Computed values

compound  symmetry  system  functional  remark  result  measured
HfSnO4  I-4m2  -  DFT-r2SCAN  signs depend on the cell's orientation  ions' part of the Pockels coefficient (r51) 2.22 pm/V; ions' part of the Pockels coefficient (r13) 1.29 pm/V  -
ZnTe  F-43m  F on Te's site, in the growth that favours it most  r2SCAN+rVV10 with HSE06 band edges  -  formation energy with Fermi level at valence band top (charge +1) 0.80 eV; formation energy with Fermi level at valence band top (charge -1) 3.33 eV  -
C7H12O2  P2_1  -  r2SCAN+rVV10  -  calculated least direct gap 5.32 eV  -
CaIrAs  P2_13  -  r2SCAN+rVV10  -  volume 21.4 Å³/atom  -
Ba2B2O5 (barium pyroborate)  P2_1/c  -  r2SCAN + spin-orbit coupling  -  valence spin splitting 0.00 meV; valence spin splitting coefficient α 0.00 eV Å; conduction spin splitting 0.00 meV; conduction spin splitting coefficient α 0.00 eV Å  -
BaCu2Al  R-3m  -  AM05  -  density of states within about 0.2 eV of the Fermi level 0.551 states/eV per atom; mean Fermi velocity 5.393 10⁵ m/s  -
beryllium telluride (110) [F-43m]/SiGe(110) [F-43m], lattice match 2  -  -  r2SCAN+rVV10 with HSE06 band edges  this method missed its lab check  valence offset (film less substrate) -0.72 eV; conduction offset (film less substrate) 0.65 eV  -
HfSeH2  R3m  -1.5% biaxial strain in the (0001) plane  DFT-PBEsol  -  lowest optical phonon at the zone centre (negative if imaginary) 173.8 cm⁻¹  -
Rb2PuHfTe4  P2/m  -  r2SCAN+rVV10  -  mean Bader basin volume (Rb) 29.5 Å³; mean Bader basin volume (Pu) 23.7 Å³; mean Bader basin volume (Hf) 16.4 Å³; mean Bader basin volume (Te) 46.0 Å³  -
BaSi2O5  C2/c  Cr on Si's site, site 8f at 0.07 0.11 0.77  r2SCAN with HSE06 band edges  -  emission width at 300 K (hole capture at charge -1) 0.89 eV  -
Ag6ZnAl  P4/mmm  -  DFT-r2SCAN  -  interband ε2 (3 eV) 5.0; interband ε2 (5 eV) 3.7  -
BaTiNiAs2  I-4m2  -  DFT-r2SCAN  -  energy above hull 0.0 meV/atom; cohesive energy 4.47 eV/atom; density 6.01 g/cm³  -
Cs3KRb2Te6  Imm2  -  PBEsol+D3  doubtful: it includes the strain energy of another functional's geometry  formation energy -0.87 eV/atom  -
CrAsO4 (chromium arsenate)  Pnma  -  r2SCAN+U  -  energy above hull 19 meV/atom; density 4.70 g/cm³  -
PuSb2 (plutonium diantimonide)  Cmce  -  r2SCAN+rVV10  -  states at the Fermi level 0.46 per eV per atom  -
Ti3NiIr2GaAl2  Amm2  -  DFT-r2SCAN  -  formation energy -0.84 eV/atom  -
SrRu2Se6  P-31m  -  PET-OMAD-S (machine-learned potential)  -  volume 22.2 Å³/atom  -
SrCaCoF6  P-31c  -  r2SCAN+U  -  field gradient Vzz (Sr) -0.41 ×10²¹ V/m²; field gradient's asymmetry (Sr) 0.00; quadrupole coupling size (Sr) 3.01 MHz; highest NQR line (Sr) 0.502 MHz; field gradient Vzz (Ca) 2.58 ×10²¹ V/m²; field gradient's asymmetry (Ca) 0.00  -
FePd (iron palladium)  I4_1/amd  -  DFT-r2SCAN  -  net magnetic moment 1.76 μB/atom  Fe0.5Pd0.5 (alloy, Fm-3m): saturation moment per atom 1.586 μB
Sc6GaTe5  C2/m  -  r2SCAN+rVV10  -  reflectance (450 nm) 29 %; reflectance (550 nm) 31 %; reflectance (633 nm) 37 %; reflectance (650 nm) 37 %  -
P63/mmc MoS2(0001) on R-3c LaAlO3(0001)  -  -  r2SCAN+rVV10 with HSE06 band edges  -  valence offset (film less substrate) 1.55 eV; conduction offset (film less substrate) -2.25 eV  -
C2/c Pd5B2(201) on P6322 BaAl2O4(0001)  -  -  r2SCAN+rVV10  this method failed a lab check: work of separation  work of separation 1.28 J/m²  -
SbB2O3F3  P1  -  DFT-HSE06  -  calculated band gap 6.54 eV  -
TiTa2Al  P4/mmm  -  DFT-r2SCAN  -  width of hyperbolic range 0.00 eV; mean interband ε2 from 800 to 2500 nm 42  -
Rb2SnBr4  Cmmm  -  r2SCAN+rVV10  -  net magnetic moment 0.00 μB/atom  -
strontium zirconate (010) [Pnma]/BaZrN2(001) [P4/nmm]  -  -  r2SCAN+rVV10 with HSE06 band edges  -  valence offset (film less substrate) -1.90 eV; conduction offset (film less substrate) 1.42 eV  -
Ba5In3Ga2Sn  P-6m2  -  DFT-r2SCAN  -  electrons per atom (filled shells, Ba 5p) 6.0; band centre from the Fermi level (filled shells, Ba 5p) -14.19 eV; electrons per atom (filled shells, In 5s) 1.2; band centre from the Fermi level (filled shells, In 5s) -5.42 eV; electrons per atom (filled shells, In 5p) 2.4; band centre from the Fermi level (filled shells, In 5p) -2.63 eV  -
FeCrO3  C2/m  -  DFT-HSE06  -  formation energy -2.04 eV/atom  -
UBi (uranium monobismuthide)  Pm-3m  -  r2SCAN+rVV10  -  states at the Fermi level per eV per atom of its element (U 6d) 0.083; states at the Fermi level per eV per atom of its element (U 5f) 0.55; states at the Fermi level per eV per atom of its element (Bi 6s) 0.022; states at the Fermi level per eV per atom of its element (Bi 6p) 0.13  -
HfRhCoGa  F-43m  -  DFT-PBEsol  -  elastic Debye temperature 305.9 K  -
R-3m KLaS2(10-14) on P63/mmc MoSe2(0001), fit 2  -  -  r2SCAN+rVV10  -  work of separation 0.351 J/m²; shortest distance across 3.41 Å; interface dipole -0.215 eV  -
BaV2F12  C2  -  r2SCAN+rVV10 and r2SCAN  -  strongest Raman line 661 cm-1; strongest Raman line percent of area 19; strongest Raman line efficiency 69 ×10⁻⁹ per cm per sr; total Raman efficiency 360 ×10⁻⁹ per cm per sr; mean electronic permittivity 2.50  -